Computed values

BaMn2CmO5 in P4/mmm by r2SCAN+U => calculated Eg 0.00 eV
Mg2NiAs2 in P63/mmc by DFT-r2SCAN => ΔHf -0.49 eV atom⁻¹
Rb2PdICl3 in Amm2 by r2SCAN+rVV10 => NN Pd–Cl separation 2.32 Å, NN Pd–I separation 2.60 Å, NN Rb–Cl separation 3.30 Å
Rb2YBiO4 in P2/m by DFT-HSE06 => calculated Eg 2.87 eV
ordered In0.2Ga0.8P0.4Sb0.6 in R3m by DFT-PBEsol => lowest zone-center optical phonon frequency (negative if imaginary) 32.86 1/cm
B substituting for Si at the NiSi2(001)/Si(001) interface, 1.69·10¹⁴ at./cm² by DFT-HSE06 (remark: a nearly equal site gives another shift; an idealized interface; the same calculation in r2SCAN failed its lab check) => relative energy E_rel on an interior Si lattice site (main interface site taken as zero) 0.82 eV, energy at the substitutional site in the third Si atomic layer relative to the main interface site 0.09 eV, solute energy relative to the main interface site (Si site, second atomic layer on the Si side) 0.00 eV, relative energy (Si site in bulk-like NiSi2 vs. main interface site) 1.04 eV
SrC8 in P6/mmm by DFT-r2SCAN => mean atoms-in-molecules (AIM) charge on Sr 1.40 e, mean atoms-in-molecules (AIM) charge on C -0.17 e
ordered Cs1.5Na0.5US3 in C2/m by r2SCAN+rVV10 => plasma frequency ωp 0.34 eV, √⟨v_F²⟩ 1.12 ×10⁵ m/s, figure of merit ρ0λ 495 ×10⁻¹⁶ Ω m², plasma frequency along the direction where it is lowest 0.07 eV, largest principal value of ωp 0.47 eV, best-axis ρλ 274 ×10⁻¹⁶ Ω m²
Au2GaBi in R-3m by DFT-r2SCAN => ΔHf -0.06 eV atom⁻¹
Hg2PbSiP4 in I-4 by DFT-PBEsol => elastic stiffness coefficient c44 41.77 GPa, Poisson's ratio (Voigt–Reuss–Hill average) 0.303, vL (polycrystal) 4.048 km s⁻¹, shear sound speed (polycrystalline) 2.150 km s⁻¹, elastic-constant Debye temperature TD 249.3 K
Ba3Si2B6O16 in P-1, at 300 K by DFT-r2SCAN => cutoff frequency for 50% of the phonon heat transport 63 1/cm, cutoff frequency for 90% of the phonon heat transport 308 1/cm
wurtzite AlN, nearest-neighbor v(Al)–v(N) pair by DFT-HSE06 (remark: v_Al can rearrange into a lower defect) => E_bind (EF at the VBM, > 0 is attractive) 1.47 eV, E_bind (EF at midgap, > 0 is attractive) 3.26 eV, E_bind (EF at the CBM, > 0 is attractive) 0.91 eV, E_bind (neutral defects, > 0 is attractive) 5.20 eV
Ce2TcNi3Si4 in P-4m2 by DFT-r2SCAN => NN Ni–Si separation 2.33 Å, NN Tc–Si separation 2.39 Å, NN Ce–Si separation 3.09 Å
HfRuPt2 in P4/mmm by DFT-r2SCAN => bulk modulus K 256 GPa
Pd(NH3)4Cl2·4NH3 in P21/c by r2SCAN+rVV10 => calculated min. direct gap 3.74 eV
La2NiAl4Ge2 in I4/mmm, (103) surface, ending in La over Al by DFT-r2SCAN => La surface-atom displacement along the outward normal, referenced to the slab center -0.08 Å
Sc3AlO in Cmmm by DFT-r2SCAN => atomic volume 17.0 Å3/atom
TaNi8Rh6 in P-1 by DFT-r2SCAN => Ta 5d orbital occupancy per atom 3.9, centre of gravity of the occupied Ta 5d states with respect to the Fermi energy -3.58 eV, Ni 3d orbital occupancy per atom 8.7, centre of gravity of the occupied Ni 3d states with respect to the Fermi energy -2.14 eV, Rh 4d orbital occupancy per atom 8.3, centre of gravity of the occupied Rh 4d states with respect to the Fermi energy -3.08 eV
sulvanite Cu3NbSe4 by r2SCAN+SOC => 900 K thermoelectric power (TEP) without doping 70 μV K⁻¹
Ca2MnAsN in P4/mmm by r2SCAN, with faces that a learned potential relaxed and DFT didn't => E_f (5 nm NP, from slabs relaxed by MLIP, not DFT) -0.925 eV atom⁻¹
ordered In0.5Ga0.5S0.5Te0.5 in Ima2, under 4.5 GPa by PET-OMat-S (machine-learned potential) => atomic volume 24.3 Å3/atom
CaScPuO6 in P-31c by DFT-r2SCAN => net magnetization 0.11 μ_B/atom
Sc4BiSb2 in I-42d by DFT-r2SCAN => magnetization 0.20 T, spin polarization at EF 64 %
InBi in P4/nmm by r2SCAN+rVV10 (remark: metallic, and in good metals electrons carry most of the heat) => electronic part of the thermal conductivity (WF law, r2SCAN, 300 K) 15 W/m-K, bulk modulus divided by modulus of rigidity 2.14, longitudinal acoustic velocity 2.59 km s⁻¹, shear wave velocity 1.39 km s⁻¹, Debye sound velocity vD 1.55 km s⁻¹, Debye temp. 148 K, theoretical minimum κL 0.31 W/m-K [expt.: Debye temperature = 120 K (single crystal, calorimetric, adiabatic heat-pulse calorimetry)]